Within PBEsol, RbAgO [I4/mmm] is found to have a mean atomic volume of 24 Å3/atom. Measurements on RbAgO (I4/mmm) find a volume of 23.74 Å³/atom (diffraction).

SrNaP [P-62m, #189] was studied in r2SCAN, where its Fröhlich polaron coupling constant αe of conduction-band electrons equals 1.02, its large electron polaron binding energy equals 33.2 meV, its Fröhlich hole–LO-phonon coupling constant α equals 1.34, its binding energy of the large hole polaron equals 43.7 meV, its average LO phonon energy equals 32 meV and its high-frequency dielectric constant ε∞ used in the polaron model equals 6.72.

Within r²SCAN+rVV10, 3R-Ta2CS2 is found to have a crystallographic density Dx of 9.12 g/cm³, an E_coh of 7.19 eV atom⁻¹ and a density of states at the Fermi level of 0.27 per eV per atom.

Within DD-r²SCANH with spin-orbit coupling, W2Sr3O9 [C2/c, #15] is found to have a DD-r2SCANH minimum direct gap minus fundamental gap of 0.01 eV.

Within r2SCAN, MgH(BH4) [P61] is found to have a mean atomic volume of 13 Å3/atom.

WS2, doped with 10^20.7 cm⁻³ Nb, grown at 1100 °C with anion share 1 was studied in VASP (PBEsol) (remark: in holes, at the solubility limit), where its log10 of the doping limit in cm⁻³ equals 20.86.

Within r²SCAN+rVV10, ReClF3 [P4/nmm, #129] is found to have a mean atomic volume of 17 Å3/atom.

Sr4H4BrCl3 [I4mm, #107] was studied in PBEsol, where its longitudinal sound velocity vl (polycrystalline) equals 4.402 km s⁻¹, its transverse sound velocity vt of the polycrystalline aggregate equals 2.520 km s⁻¹ and its Debye temperature from elastic constants equals 310.2 K.

Mg4Se3 [P-43m, #215] was studied in r2SCAN, where its crystallographic density Dx equals 2.97 g/cm³, its energy relative to the most stable decomposition products equals 226 meV atom⁻¹ and its E_coh equals 3.10 eV atom⁻¹.

GeSSe [P3m1, #156] was studied in LDA, where its lowest q = 0 optical phonon frequency ν_opt (minus sign if imaginary) equals 145.8 1/cm.

Within r2SCAN, NiCo2W [Ama2, #40] is found to have a ΔHf of 0.0 eV atom⁻¹.

SrSiS2 [P2_1/m, #11] was studied in r2SCAN, where its magnetic moment per atom equals 0.0 μB/atom.

NaCs2SbCl6 double perovskite was studied in G0W0@r²SCAN (with r²SCAN's spin-orbit coupling added), where its computed smallest direct gap from G0W0 with spin-orbit coupling equals 5.27 eV and its computed offset of the smallest direct gap above the band gap in G0W0 with SOC equals 0.21 eV.

Within r2SCAN, Ni5CuGa2Al2 [R-3m] is found to have a crystallographic density Dx of 7.87 g/cm³, an energy relative to the most stable decomposition products of 24 meV atom⁻¹, an E_coh of 4.43 eV atom⁻¹ and a density of states at the Fermi level of 0.48 per eV per atom.

A free-standing 2D crystal of CdGeI4 [Pm, #6] (3-layer-thick film) was studied in MACE-MPA-0+D3(BJ) (machine-learned potential), where its cleavage energy Ecl equals 0.2 J m-2.

VRbSe2 [Fddd, #70] was studied in PBEsol (remark: the magnetic order is undecided), where its max. atomic moment equals 0.37 μ_B, its magnetization equals 0.00 T, its absolute value of the spin polarization at EF equals 0.0 % and its E(lowest non-FM order) − E(FM) equals 0.0 meV per magnetic atom.

PdBa [Pm-3m, #221] was studied in r2SCAN, where its crystallographic density Dx equals 6.98 g/cm³, its energy relative to the most stable decomposition products equals 78 meV atom⁻¹, its E_coh equals 3.58 eV atom⁻¹ and its density of states at the Fermi level equals 0.06 per eV per atom.

Within r2SCAN, double perovskite OsInCa2O6 is found to have a max. atomic moment of 1.38 μ_B, a magnetization of 0.00 T and an E(lowest non-FM order) − E(FM) of -16 meV per magnetic atom.

NiAs-type RhTe was studied in SevenNet-0 (machine-learned potential), where its C44 equals 29.10 GPa, its Poisson's ratio (Voigt–Reuss–Hill average) equals 0.409, its longitudinal sound velocity vl (polycrystalline) equals 4.033 km s⁻¹, its transverse sound velocity vt of the polycrystalline aggregate equals 1.583 km s⁻¹ and its Debye temperature from elastic constants equals 195.2 K.

Within PBEsol, antifluorite Li2O (at 10 gigapascals) (remark: doubtful) is found to have an orientationally averaged effective hole mass (harmonic average) of 1.323 m_e.

dolomite-type CaB2SnO6 (at 6 gigapascals) was studied in PBEsol, where its ε(0) equals 9.

NiBaS2 [P4/nmm, #129] was studied in r2SCAN, where its crystallographic density Dx equals 4.82 g/cm³, its E_coh equals 4.58 eV atom⁻¹ and its density of states at the Fermi level equals 0.30 per eV per atom. In experiments on it, the density is 4.94 g/cm³ (tetragonal, single crystal, directly measured density).

Within PET-OMat-S (machine-learned potential), TiHfC [R3m, #160] (remark: without LO-TO splitting) is found to have a highest phonon wavenumber at q = 0 (without LO–TO splitting) of 607 1/cm.

Within optB88-vdW, AlBAs2 [P-4m2, #115] (-0.5% axial strain in the [100] direction) is found to have a mean atomic volume of 19 Å3/atom.